crystal  symmetry  case  theory  remark  result  observed
orthorhombic NiPd2Te2  Ibam  -  r²SCAN  -  formation energy -0.30 eV per atom  -
Al (110) deposited on TlI (001)  -  -  r2SCAN+rVV10  -  shortest interatomic distance across the interface 2.83 Å; interface dipole potential step ΔV 0.17 eV  -
cubic Fe2NbSn  Fm-3m  -  r²SCAN  -  largest spin magnetic moment in an atom-centered sphere 2.14 μB  -
Sr3CrP3  Cmce  -  r2SCAN+rVV10  -  Curie point Tc 52 K; magnetic transition temperature from mean-field theory (MFT) 628 K; Curie–Weiss temperature 628 K; magnon band width 217 meV  -
cubic yttrium oxide  -  F–Si defect pair (FO–SiY)  HSE  -  total magnetic moment in charge state +3 1 μB; total magnetic moment in charge state +2 0 μB; total magnetic moment in charge state 0 0 μB; total magnetic moment in charge state -1 1 μB; total magnetic moment in charge state -2 0 μB  -
tetragonal Ag2CdSiTe4  I-42m  n-type conduction  HSE06 with spin–orbit coupling  -  (PF/τ)_max (300 K) 4.1 ×10¹⁰ W/(m K² s); (PF/τ)_max (600 K) 14 ×10¹⁰ W/(m K² s); (PF/τ)_max (900 K) 26 ×10¹⁰ W/(m K² s)  -
monoclinic C10H11CoNO8  P21  -  r2SCAN+rVV10  -  G 16.9 GPa; Young's modulus 42.9 GPa; Poisson's ratio 0.27; calculated density 2.06 g/cm³; bulk modulus 27.0 GPa; universal anisotropy index A^U 2.0  -
monoclinic K2Cu2GeS4  P2/c  -  r²SCAN  -  energy above hull (E_hull) 8 meV atom⁻¹; cohesion energy 3.62 eV per atom; calculated density 3.49 g/cm³  -
orthorhombic BeBr2·H2O  Cmc21  -  HSE  -  calculated direct band gap 5.87 eV; calculated band gap including spin-orbit coupling 5.58 eV  -
Mn5RhIr4Pd  P4/mmm  -  r²SCAN  -  formation energy -0.43 eV per atom  -
hexagonal InGaO3  P63/mmc  -  r²SCAN  -  calculated density 6.668 g/cm³; nearest-neighbor distance averaged over all atoms 1.992 Å; lattice parameter along the a axis 3.329 Å; cell length c 12.07 Å; average distance from the O site to its first coordination shell 2.077 Å  a = 3.31, c = 12.039 Å (diffraction)
monoclinic Ga2SSe2  Cm  neutral Se-site vacancy (VSe) (3-fold site), 30-atom supercell, referenced to the pure elements  r²SCAN  -  E_form 3.11 eV  -
rhombohedral Ag2Cu3  R-3m  -  HSE  doubtful: it includes the strain energy of another functional's geometry  formation energy 0.10 eV per atom  -
triclinic RaFe2(PO4)2  P-1  -  r2SCAN+U  -  energy above hull (E_hull) 0.0 meV atom⁻¹; calculated density 5.23 g/cm³; DFT+SOC formation energy -2.518 eV per atom  -
m-hafnium oxide  -  In–Li defect pair (In_Hf–Li_i)  PBE0  some electrons of In_Hf–Li_i(-2) may be the host's own  E(2-/0) - E_VBM 5.93 eV  -
La3ZnN  R-3c  -  r2SCAN+rVV10  -  reflectance dip wavelength 580 nm; R_min at the reflectivity dip 53 %  -
tetragonal CsRbNiH4  I-4m2  constrained to the CsRbPdH4 lattice  HSE06+BSE  -  E_opt (first bright exciton) 1.423 eV  -
trigonal Fe2TcO5  P-3c1  -  r2SCAN+U  -  formation energy -1.65 eV per atom  -
1T-Nb2CS2  P-3m1  -  r²SCAN  -  TCR at 300 K 0.38 % per K; ρ(77 K) 15 μΩ·cm; resistivity of a 8 nm nanowire along the most favorable of the three axes at 300 K 73 μΩ·cm; current-weighted MFP at 300 K 2.2 nm; τ_Drude (300 K) 3.7 fs; electronic thermal conductivity from the Wiedemann–Franz law at 300 K 8.0 W/(m·K)  -
calcium ferrite-type MgAl2O4  Pnma  -  the RPA on two polymorphs  -  random-phase approximation (RPA) correction to the energy with respect to the initial structure 0.0 meV atom⁻¹; RPA relative energy (starting structure as zero) 0.0 meV atom⁻¹  -
Ti5Ga2Te2  Cmce  -  r²SCAN  -  ωp 1.40 eV; Fermi velocity vF (rms) 1.82 ×10⁵ m/s; resistivity–mean free path product (ρλ) 50.8 ×10⁻¹⁶ Ω m²; lowest plasma frequency ωp 1.10 eV; Drude plasma energy (maximum over directions) 1.66 eV; resistivity–mean free path product along the best axis 37.3 ×10⁻¹⁶ Ω m²  -
monoclinic In3P2Sb  Cm  -  r²SCAN  -  ⟨d⟩ from the In site to its 4 NNs 2.655 Å  -
CoSb3 (110) deposited on CuInTe2 (110)  -  -  r2SCAN+rVV10 with HSE06 band edges  -  Ev(CoSb3) - Ev(CuInTe2) 0.37 eV  -
orthorhombic SrAu2SnS4  I222  -  r2SCAN with spin–orbit coupling  The undoped crystal's own electrons and holes change the coefficient by 10 μV/K or more up to 10¹⁸ per cm³ at 900 K, and the second set's often at heavier doping and lower temperature too. Those values hang on the gap, and on giving electrons and holes the same relaxation time. r2SCAN usually makes a gap too narrow. HSE06 gives these bands a gap of 1.50 eV  undoped electrical conductivity over relaxation time along the a axis at 600 K 0.00013 ×10¹⁸ per Ω m s; undoped electrical conductivity over relaxation time along the a axis at 900 K 0.0066 ×10¹⁸ per Ω m s; σbb/τ at zero doping and T = 600 K 0.00015 ×10¹⁸ per Ω m s; σbb/τ at zero doping and T = 900 K 0.0074 ×10¹⁸ per Ω m s; ratio of c-axis electrical conductivity to relaxation time at 600 K without doping 0.00016 ×10¹⁸ per Ω m s; ratio of c-axis electrical conductivity to relaxation time at 900 K without doping 0.0078 ×10¹⁸ per Ω m s  -
triclinic Sn2B2O5  P1  -  r²SCAN  -  hole effective mass at 16° from the normal to the ac plane 3.5 mₑ; effective hole mass 6° away from the [10−1] direction 5.3 mₑ; effective hole mass 12° away from the [111] direction 14 mₑ  -
Cs2Cu2MnCl6  C2/m  -  r2SCAN+U+rVV10 shifted to the HSE06 gap  -  direct-transition absorption onset at α = 1 × 10⁴ cm⁻¹ 3.53 eV; calculated optical absorption onset relative to Eg 0.23 eV; direct-transition absorption onset at α = 10 × 10⁴ cm⁻¹ 4.35 eV; direct absorption coefficient at 589 nm 0.00 per μm; η_max of an ideal 0.5 μm thick solar cell (direct transitions only) 1.0 %  -
orthorhombic Y2Pt  Pnma  -  r²SCAN  -  color coordinate L* 77; CIE a* -2; CIELAB b* (+ yellow, − blue) 12; CIE 1976 a,b chroma 13  -
tetragonal NbPd2Al3  P4/mmm  -  r²SCAN  -  bulk modulus B0 166 GPa  -
cubic Pr3YN4  I-43m  -  r²SCAN  -  calculated density 6.94 g/cm³; energy relative to competing phases 27 meV atom⁻¹  -
W2P3  P-6m2  -  GGA-PBEsol  -  minimum optical phonon frequency ω_min at the Γ point (imaginary modes negative) 112.0 cm^-1; phonon contribution to the basal-plane electrical resistivity at 300 K 25.84 μΩ·cm; e-ph resistivity at 300 K (I ∥ c) 62.36 μΩ·cm; electron-phonon coupling parameter 0.296; conduction-electron mean free path at 300 K 7.661 nm  -
K4Ti4OBr12  C2/m  -  r2SCAN+U+rVV10  -  average Bader volume of K 22.1 Å³; average Bader volume of Ti 10.6 Å³; average Bader volume of O 13.4 Å³; average Bader volume of Br 37.8 Å³  -
CdZnTe2 (001) [zincblende (100)] deposited on Ge (100)  -  -  r2SCAN+rVV10 with HSE06 band edges  -  Ev(CdZnTe2) - Ev(Ge) -0.98 eV; Ec(CdZnTe2) - Ec(Ge) -0.12 eV  -